Simulation summary

1. hexagonal WC (P-6m2): revPBE N(E) within ~0.2 eV of E_F 0.144 states/eV per atom, direction-averaged Drude plasma frequency 3.076 eV, ħω_p,ab 3.083 eV, intraband plasma energy for polarisation parallel to the c axis 3.061 eV, direction-averaged resistivity scaling figure of merit (ρ_0λ) 27.65 10⁻¹⁶ Ω m², product of resistivity and electron mean free path in the ab plane 26.39 10⁻¹⁶ Ω m²
2. SnP₃ (R3̄m), under 2 GPa: PBE N(E) within ~0.2 eV of E_F 0.234 states/eV per atom
3. BaPt₅ (P6/mmm), ε_biax = +0.5% in the (112̄0) plane: AM05 N(E) within ~0.2 eV of E_F 0.634 states/eV per atom
4. Mo (Im-3m), at 7.5 GPa: PW91+SOC N(E) within ~0.2 eV of E_F 0.617 states/eV per atom, average v_F 8.137 10⁵ m/s
5. φ-AgIn₂ (I4/mcm): r2SCAN N(E) within ~0.2 eV of E_F 0.378 states/eV per atom
6. LaAl₂Ga₂ (P3̄m1): WC N(E) within ~0.2 eV of E_F 0.466 states/eV per atom
7. NbMoAlC (P6̄m2): PBE N(E) within ~0.2 eV of E_F 0.439 states/eV per atom
8. Mo₃Ru₂Al (P4/mmm): PBEsol N(E) within ~0.2 eV of E_F 0.743 states/eV per atom, Hill-averaged shear modulus G_H 117.6 GPa, Hill-averaged Young's modulus 304.2 GPa, stiffness matrix element C11 489.8 GPa, stiffness matrix element C12 81.72 GPa, stiffness matrix element C13 189.8 GPa
9. PbVSe₃ (Pm3̄m): LDA+U (remark: not the ground state) N(E) within ~0.2 eV of E_F 0.843 states/eV per atom, DOS spin polarization near E_F 67.65 %
10. Mo₂NP (P6̄m2): PBEsol N(E) within ~0.2 eV of E_F 0.630 states/eV per atom, average v_F 4.025 10⁵ m/s, direction-averaged Drude plasma frequency 5.225 eV, ħω_p,ab 4.577 eV, intraband plasma energy for polarisation parallel to the c axis 6.324 eV, direction-averaged resistivity scaling figure of merit (ρ_0λ) 8.318 10⁻¹⁶ Ω m²
11. Ag₃Cu₃Sn₂ (Pm): PBEsol N(E) within ~0.2 eV of E_F 0.237 states/eV per atom
12. LaPb₃ (Pm3̄m): r2SCAN+D3(BJ) N(E) within ~0.2 eV of E_F 0.629 states/eV per atom
13. ordered MoSb₀.₅P₀.₅ (P6̄m2), keeping the Mo₂AsP lattice: LDA N(E) within ~0.2 eV of E_F 0.464 states/eV per atom, average v_F 5.669 10⁵ m/s
14. Ag (Fm-3m), -0.75% biaxial strain in the (001) plane: r2SCAN N(E) within ~0.2 eV of E_F 0.256 states/eV per atom, average v_F 14.75 10⁵ m/s, direction-averaged Drude plasma frequency 9.365 eV, ħω_p,ab 9.365 eV, intraband plasma energy for polarisation parallel to the c axis 9.366 eV, direction-averaged resistivity scaling figure of merit (ρ_0λ) 8.446 10⁻¹⁶ Ω m² [experimental value: unstrained Ag (Fm-3m): plasma energy 9.01 eV (from infrared optical properties), plasma energy 9.2 eV (Drude plasma energy), plasma energy 9.1 eV (Drude, interband term separate)]
15. blue gold (AuIn₂), (001) plane strained biaxially by +1.6%, remaining dimensions unchanged: LDA N(E) within ~0.2 eV of E_F 0.341 states/eV per atom, average v_F 11.69 10⁵ m/s
16. CdI2-type FeI₂, two-dimensional crystal, 2L: rev-vdW-DF2 (remark: not the ground state) N(E) within ~0.2 eV of E_F 1.105 states/eV per atom, DOS spin polarization near E_F -96.75 %, largest on-site spin moment 3.361 Bohr magnetons